IrGe (F-43m) by RPA@r2SCAN → formation energy 0.31 eV/atom; vs observed: IrGe (Pnma): formation enthalpy = -66.21 kJ/mol (direct synthesis calorimetry)
Li4Cu3AcF12 (Im-3) by r2SCAN → formation energy -2.84 eV/atom
C4H12F4O2Se2Sn2 (P-1), +1.2% uniaxial strain along [100] by HSE06+BSE → binding energy of the lowest direct exciton 1.673 eV, energy of the lowest bright exciton 3.384 eV, refractive index at 589 nm with excitons 1.922
NiPtP (P2_1/m) by r2SCAN → permittivity at 633 nm (ε1) -1.5, permittivity at 633 nm (ε2) 18
P42/mnm MgF2(100) on P63/mmc Ti(10-10) by r2SCAN+rVV10 (remark: an idealized interface; this method failed its lab check) → inverse interface capacitance with relaxed ions -3.4 m²/F, added equivalent oxide thickness with relaxed ions -1.2 Å
Na2Se2O7 (P-1), at 300 K by r2SCAN → isochoric heat capacity 2.23 MJ/(m³ K)
Sb3TeS (P2/m), 1 + 1 superlattice by PET-OMat-S (machine-learned potential) → bulk modulus 40 GPa
Mn9Co7 (Pm-3m) by r2SCAN → net magnetic moment 1.89 μB/atom
BaSc(PO4)2 (P-3m1) by r2SCAN → nearest neighbours (P–O) 1.53 Å, nearest neighbours (Sc–O) 2.07 Å, nearest neighbours (Ba–O) 2.88 Å
film of Pt5Se4(001) on AlAs(110) by r2SCAN+rVV10 with HSE06 band edges (remark: this method failed a lab check: a barrier's change between two metals on one substrate) → electron barrier 1.08 eV, hole barrier 0.898 eV
Na6PdCl8 (Fm-3m) by r2SCAN → mean field temperature 11 K, Curie Weiss temperature -32 K, magnon bandwidth 5.4 meV, fastest magnon speed 4.6 km/s
normal spinel magnesium orthostannate (Fd-3m), at 300 K by r2SCAN → frequency below which heat is carried (50%) 79 cm-1, frequency below which heat is carried (90%) 252 cm-1
TlCl (Pm-3m), on the r2SCAN+rVV10 structure by G₀W₀@r2SCAN → theoretical band gap 3.70 eV; vs observed: band gap = 3.2 eV (single crystal, luminescence excitation spectra)
YCuGa3 (I-4m2) by r2SCAN → elastic constant (C11) 165 GPa, elastic constant (C12) 50.5 GPa, elastic constant (C13) 63.0 GPa, elastic constant (C33) 178 GPa, elastic constant (C44) 52.0 GPa, elastic constant (C66) 50.9 GPa
CrZrN2 (C2/m), spins up-up-down by PBEsol → theoretical band gap 0.00 eV
MgNi2P2 (I4/mmm) by r2SCAN → plasma frequency 5.07 eV, rms Fermi velocity 5.63 ×10⁵ m/s, resistivity times mean free path 11.1 ×10⁻¹⁶ Ω m², lowest plasma frequency 4.71 eV, highest plasma frequency 5.74 eV, resistivity times mean free path along best axis 8.64 ×10⁻¹⁶ Ω m²